First-principles data

Compound; Space group; Case; expt.; Functional; Remark; Result
amorphous Si63La27Sc10 oxynitride with 20% N; -; -; -; hybrid DFT (HSE06); a learned potential made the glass; calculated gap with tail states 4.610 eV
monoclinic P₂O₃; P2₁/c, monoclinic; -; P4O6 (P21/m): formation enthalpy -1600 kJ/mol (bomb combustion calorimetry); r2SCAN+rVV10; -; formation energy -1.7 eV/atom
rock-salt GeTe; -; -; GeTe (R3m): optical gap 0.8 eV (crystalline, approximate absorption edge, probably Burstein-shifted above the true gap); hybrid DFT (HSE06); -; calculated band gap 0.4 eV
orthorhombic Au₅Sn; Cmmm, orthorhombic; -; -; DFT (r2SCAN); -; "plasma frequency 6.88 eV; rms Fermi velocity 10.8 ×10⁵ m/s; resistivity times mean free path 11.6 ×10⁻¹⁶ Ω m²; lowest plasma frequency 6.29 eV; highest plasma frequency 7.59 eV; resistivity times mean free path along best axis 9.56 ×10⁻¹⁶ Ω m²"
cubic ScIrCuIn; F-43m, cubic; -; -; DFT (r2SCAN); -; "electrons per atom (filled shells, Sc 3d) 1.9; band centre from the Fermi level (filled shells, Sc 3d) -2.51 eV; electrons per atom (filled shells, Ir 5d) 8.2; band centre from the Fermi level (filled shells, Ir 5d) -2.54 eV; electrons per atom (filled shells, Cu 3d) 9.7; band centre from the Fermi level (filled shells, Cu 3d) -3.31 eV"
tetragonal Ti₄SnSb; I4mm, tetragonal; -; -; DFT (r2SCAN); -; formation energy -0.4 eV/atom
La2Co2S5; Pnma; -; -; r2SCAN+rVV10; -; formation energy -1.6 eV/atom
hexagonal Nb₂Fe₃Si; P6₃/mmc, hexagonal; -; -; DFT (r2SCAN); -; "largest spin moment within a sphere 2.29 μB; best other order less best altermagnet -246 meV per magnetic atom"
tetragonal ScTiIn₂; P4/mmm, tetragonal; -; -; DFT (r2SCAN); -; "interband ε2 (3 eV) 15; interband ε2 (5 eV) 13"
monoclinic MgCo₄O₈; C2/m, monoclinic; -; -; hybrid DFT (HSE06); -; calculated least direct gap 2.41 eV
hexagonal Mo₁₅S₁₉; P6₃/m, hexagonal; Mo 3d core level, reference: molybdenum, in space group 229; -; DFT (r2SCAN); -; "binding energy from the Fermi level 227.43 eV; binding energy shift -0.47 eV; initial state part of the shift -0.34 eV; screening part of the shift -0.13 eV"
tetragonal BAl₄As₄Sb; I-4m2, tetragonal; -; -; vdW-DF2; -; volume 24 Å³/atom
trigonal Cr₂WNi₉; P-3m1, trigonal; -; -; OFR2; -; magnetic moment 0.5 μB/atom
tetragonal ordered Hg₀.₅Cd₀.₅Te; I-42d, tetragonal; holes; -; HSE06 + spin-orbit coupling; -; "Seebeck coefficient at 600 K (doping 1e+18 per cm³) 507 μV/K; Seebeck coefficient at 600 K (doping 1e+19 per cm³) 340 μV/K; Seebeck coefficient at 600 K (doping 1e+20 per cm³) 160 μV/K; Seebeck coefficient at 600 K (doping 1e+21 per cm³) 55 μV/K"
beta-Ga2O3; C2/m; Zn on Ga's site next to a vacancy of O; -; hybrid DFT (HSE06); -; "binding energy (positive if they attract) (Zn_Ga(-1) + v_O(+2) → Zn_Ga–v_O(+1)) 1.31 eV; binding energy (positive if they attract) (Zn_Ga(-1) + v_O(0) → Zn_Ga–v_O(-1)) 0.51 eV"
tetragonal ScRh₃Al₂; P4/mmm, tetragonal; -; -; DFT (r2SCAN); -; "permittivity at 633 nm (ε1) 0.66; permittivity at 633 nm (ε2) 15"
amorphous La59Al22Si19 oxide; -; -; -; hybrid DFT (HSE06); a learned potential made the glass; calculated gap with tail states 5.307 eV
CoNi2; P-3m1; -; -; DFT (r2SCAN); -; volume 11 Å³/atom
tetragonal ordered Mg₀.₅Zn₀.₅S; P-4m2, tetragonal; -; -; a hybrid's calculation of manganese's light (HSE06 ΔSCF on r2SCAN+U's structure, scaled to measurement); -; energy of Mn²⁺'s emission 2.16 eV
rhombohedral Ba₆Mn₂N₆O; R-3, rhombohedral; -; -; DFT-PBEsol; -; volume 20 Å³/atom
C33H33Fe3MoO3P3; R3; -; -; r2SCAN+rVV10; -; electron effective mass 3.80 m_e
demicheleite-(I) (BiSI); Pnma; -; -; r2SCAN+rVV10; -; "mean Bader charge (Bi) 1.29 e; mean Bader charge (S) -0.82 e; mean Bader charge (I) -0.47 e"
B-Ta₂O₅; -; substitutional Zn on the Ta site; -; r2SCAN with HSE06 band edges; further charges may be stable; "zero phonon line (electron capture at charge +1) 3.14 eV; classical barrier to nonradiative capture (electron capture at charge +1) 0.01 eV"
trigonal Li₁₄P₂O₃N₆; P-3, trigonal; 300 K; -; DFT (r2SCAN); -; "lattice thermal conductivity within one 100 nm grain (a) 5.8 W/(m K); lattice thermal conductivity within one 100 nm grain (b) 5.8 W/(m K); lattice thermal conductivity within one 100 nm grain (c) 5.1 W/(m K)"
cubic Au₃VTe₄; P-43m, cubic; -; -; hybrid DFT (HSE06); -; calculated band gap 1.0 eV
CrB2O6; Ibam; -; -; hybrid DFT (HSE06); -; "calculated least direct gap 2.74 eV; calculated band gap with spin-orbit coupling 2.74 eV"
hexagonal Ti; P6/mmm, hexagonal; uniaxial [0001] strain of -0.75%; -; TASK; -; "density of states within about 0.2 eV of the Fermi level 0.697 states/eV per atom; mean Fermi velocity 2.299 10⁵ m/s"
triclinic FrCuCl₆; P-1, triclinic; -; -; r2SCAN+rVV10; -; "field gradient Vzz (Fr) -15.1 ×10²¹ V/m²; field gradient's asymmetry (Fr) 0.59; field gradient Vzz (Cu) -12.7 ×10²¹ V/m²; field gradient's asymmetry (Cu) 0.09; quadrupole coupling size (Cu) 67.3 MHz; highest NQR line (Cu) 33.7 MHz"
monoclinic ordered In₀.₇₅Ga₀.₂₅N; Cm, monoclinic; electrons; -; r2SCAN + spin-orbit coupling; The undoped crystal's own electrons and holes change the coefficient by 10 μV/K or more up to 10¹⁸ per cm³ at 600 K and up to 10¹⁸ at 900 K, and the second set's often at heavier doping and lower temperature too. Those values hang on the gap, and on giving electrons and holes the same relaxation time. r2SCAN usually makes a gap too narrow. HSE06 gives these bands a gap of 1.02 eV; "Seebeck coefficient at 900 K (doping 1e+18 per cm³) -163 μV/K; Seebeck coefficient at 900 K (doping 1e+19 per cm³) -132 μV/K"
cubic Cs₂KCrBr₆; Fm-3m, cubic; -; -; hybrid DFT (HSE06); -; calculated band gap 3.2 eV
tetragonal ZnAl₂SiN₄; P-42m, tetragonal; -; -; DFT (r2SCAN); -; magnetic moment 0.0 μB/atom
wurtzite InSb; -; substitutional Zn on the In site; InSb (F-43m): defect level above the valence band 9.1 meV, or 0.0091 eV (for Zn, acceptor, In site, far-infrared absorption), defect level above the valence band 10 meV (for Zn, acceptor); hybrid DFT (HSE06); -; "transition level above valence band (0/-1) 0.03 eV; transition level below conduction band (0/-1) 0.34 eV"